Simulation summary

yttrium scandium germanide YScGe [#139]
functional: r2SCAN
formation energy: -0.9 eV/atom

antifluorite Rb2Se, ε_biax = +0.75% in the (001) plane
functional: LDA
volume: 40 Å³/atom
experiment: unstrained Rb2Se (Fm-3m): volume 42.97 Å³/atom (diffraction)